We ran r²SCAN+U on Fe3Al2Si3O12 (Ia-3d) and found that its computed VBM–CBM gap is 3.19 eV. We ran WC on a (11-20)-oriented surface of TaNiCu (P-6m2) (thickness t = 8.3 Å) and found that its workfunction is 4.62 eV. We ran r²SCAN+rVV10 on a Fm-3m Ag(100)/Pnma MgB4(101) stack, lattice match 2 and found that its shortest interfacial contact distance is 2.31 Å and its dipole potential step across the interface is 1.17 eV. We ran r²SCAN+rVV10 on K3NdHo2S6 (C2/m) (remark: 4f levels left out) and found that its distance to the convex hull is 5 meV atom⁻¹ and its density is 4.19 g/cm^3. We ran BEEF-vdW on LaTaN2O (P4mm) and found that its isotropic shear modulus μ (Hill approximation) is 37.21 GPa, its VRH Young's modulus is 102.8 GPa, its stiffness matrix element C11 is 309.0 GPa, its stiffness matrix element C12 is 123.4 GPa and its stiffness matrix element C13 is 100.8 GPa. We ran MACE-MPA-0 (machine-learned potential) on Sc6InBi2S3 (C2/m) (keeping the Sc6InGa2S3 lattice) and found that its lowest zone-center optical phonon frequency (negative if imaginary) is 41.98 cm^-1. We ran r2SCAN meta-GGA on Mo6Co7 (R-3m) (at 600 K) (remark: metallic, and in good metals electrons carry most of the heat; the lattice part leaves out scattering by electrons, so may be too high) and found that its a-axis lattice thermal conductivity is 6.0 W/mK, its lattice thermal conductivity along [010] is 6.0 W/mK and its κ_ph ∥ c is 5.1 W/mK. We ran GGA-PBEsol on BeSn4SSe4 (R3m) (on the lattice of BeZn4SSe4) and found that its lowest zone-center optical phonon frequency (negative if imaginary) is -68.45 cm^-1. When Mg4Au3Sn (R-3m) is calculated with HSE06 hybrid DFT, the computed VBM–CBM gap is 0.00 eV. When the Ir(001)–quartz-type GeO2(0001) interface is calculated with r²SCAN+rVV10 (remark: this method failed a lab check: a work of adhesion's change between two substrates), the reversible work per unit area to separate the interface into two free surfaces is 0.45 J/m^2, the metal–substrate work of adhesion W_a (not exceeding 2σ_metal) is 0.45 J/m^2 and the wetting angle θ is 151 deg. We ran PET-OMat-S+D3(BJ) (machine-learned potential) on Ba2Pd2Se3S (Pm) and found that its cell volume per atom is 27.1 Å³/atom. We ran r2SCAN meta-GGA on BaCuP2 (Cmcm) and found that its Cu quadrupolar coupling constant C_Q (absolute value) is 8.50 MHz and its maximum copper nuclear quadrupole resonance (NQR) frequency is 4.43 MHz. When Ni2SnSb (P-6m2) is calculated with HSE06 hybrid DFT, the lowest zone-center optical phonon frequency (negative if imaginary) is 134.5 cm^-1. We ran r2SCAN meta-GGA on Sc2C (P-3m1) (+0.5% biaxial strain in the (0001) plane) and found that its lowest zone-center optical phonon frequency (negative if imaginary) is 202.4 cm^-1. When MgPtCuAu (Pmmm) is calculated with r2SCAN meta-GGA, the Pt-5d N(E_F) per eV per Pt atom is 0.11, the Cu-3d N(E_F) per eV per Cu atom is 0.077 and the Au-5d N(E_F) per eV per Au atom is 0.038. We ran PBEsol+SOC on Mn3CdGe2 (P6/mmm) and found that its magnetization M is 1.14 μB per atom. We ran r2SCAN meta-GGA on Hf4AlP (I422) and found that its imaginary part of the interband dielectric function at 0.5 eV is 55, its imaginary part of the interband dielectric function at 0.75 eV is 33, its imaginary part of the interband dielectric function at 1 eV is 34, its imaginary part of the interband dielectric function at 1.25 eV is 23, its imaginary part of the interband dielectric function at 1.5 eV is 19 and its imaginary part of the interband dielectric function at 2 eV is 18. We ran phonons at Γ and the response to a field (r²SCAN+rVV10) on HgGa4As4Se (R3m) and found that its zero-frequency dielectric constant ε(0) given to AMSET is 15.5 and its effective polar-mode energy E_po is 14 meV. When a (001)-oriented surface of gudmundite (FeSbS) (terminated by Sb over S) is calculated with r2SCAN meta-GGA, the outward displacement of the outermost Sb atoms relative to the slab centre is -0.06 Å. When Sr3Au4Sn7 (C2/m) is calculated with r2SCAN meta-GGA, the Sr-4d N(E_F) per eV per Sr atom is 0.31, the Au-5d N(E_F) per eV per Au atom is 0.084, the Sn-5s N(E_F) per eV per Sn atom is 0.071 and the Sn-5p N(E_F) per eV per Sn atom is 0.38. When Ca3AlSb3 (Pnma) is measured, the longitudinal speed of sound is 4.17 km/s (polycrystal, 300 K, ultrasonic) and the transverse speed of sound is 2.44 km/s (polycrystal, 300 K, ultrasonic). When Ca3AlSb3 (Pnma) is calculated with r²SCAN+rVV10, the bulk-to-shear modulus ratio is 1.55, the longitudinal elastic wave velocity (v_l) is 4.39 km s⁻¹, the transverse acoustic velocity is 2.58 km s⁻¹, the average speed of sound is 2.86 km s⁻¹, the Debye temperature is 277 K and the minimum lattice thermal conductivity κ_min is 0.56 W/mK. When Al2B2P3As (P3m1) ([0001]–[11-20] shear strain: +1.5%) is calculated with BEEF-vdW (remark: doubtful: the gap is so narrow that the bands may be crossed or inverted), the computed VBM–CBM gap is 0.14 eV. When hole-type charge carriers in Y3CuSiS7 (P63) is calculated with HSE06 + spin-orbit coupling, the peak relaxation-time-normalized power factor at 300 K is 6.8 ×10¹⁰ W/(m K² s), the peak relaxation-time-normalized power factor at 600 K is 12 ×10¹⁰ W/(m K² s) and the peak relaxation-time-normalized power factor at 900 K is 13 ×10¹⁰ W/(m K² s). We ran r2SCAN meta-GGA on ZrRhPdAl (F-43m) and found that its 400–700 nm absorption cross section per volume of a sphere in water in the small-particle limit is 13 μm²/μm³ and its 700–1350 nm absorption cross section per volume of a sphere in water in the small-particle limit is 8.8 μm²/μm³. When F at an interstitial site (F(i)) in a-Zn–Sn–O (20 at.% Zn, 20 at.% Sn and 60 at.% O) (site-averaged, E_F − E_VBM = 0, F2 molecules as the reservoir) is calculated with HSE06 hybrid DFT (remark: this method failed its lab check; a learned potential made the glass; the carrier often lies away from the defect), the defect formation energy (q = 0) is -0.93 eV. We ran r2SCAN meta-GGA on BaInGe (P63/mmc) and found that its 400–700 nm absorption cross section per volume of a sphere in water in the small-particle limit is 12 μm²/μm³ and its 700–1350 nm absorption cross section per volume of a sphere in water in the small-particle limit is 8.3 μm²/μm³. In experiments on Te (trigonal, P3121), the electronic permittivity is 39 (along c). When Te (P3121) is calculated with r2SCAN meta-GGA (remark: a coarse k-mesh leaves it low), the electronic dielectric constant is 25.8. We ran r2SCAN meta-GGA on GdDy3Ni4 (Pm) (remark: 4f moments left out; the magnetic order is undecided) and found that its maximum local magnetic moment is 7.11 μ_B, its spontaneous magnetization is 0.55 T, its Fermi-level spin polarization magnitude is 8 % and its energy by which FM order is favored over the best competing order is 1 meV per magnetic atom. When rock-salt CsH (Fm-3m) is calculated with r²SCAN and r²SCAN+rVV10, the highest LO frequency of the IR-active modes is 726 cm^-1. When zirconium substitution for nickel at the NiSi(100)/Si(111) interface (1.3 x 10^14 cm^-2) is calculated with HSE06 hybrid DFT (remark: another sort of site lies lower; the contact is strongly strained; an idealized interface; the same calculation in r2SCAN failed its lab check), the energy change on moving the impurity from the main interface site to the Si site in the second atomic layer of NiSi is -0.44 eV, the energy on the Ni site in the fourth atomic layer of NiSi relative to the main interface site is 0.00 eV and the relative energy (Ni site in bulk-like NiSi vs. main interface site) is 1.27 eV. When HfP2Se7 (C2/c) is calculated with r²SCAN+rVV10, the cell volume per atom is 28.2 Å³/atom. When a native O interstitial (O(i)) in MgHf2O5 (Cmcm) is calculated with r²SCAN with HSE06 band edges, the zero-phonon line for electron capture in charge state 0 is 3.36 eV and the classical barrier for nonradiative electron capture in the 0 charge state is 0.00 eV.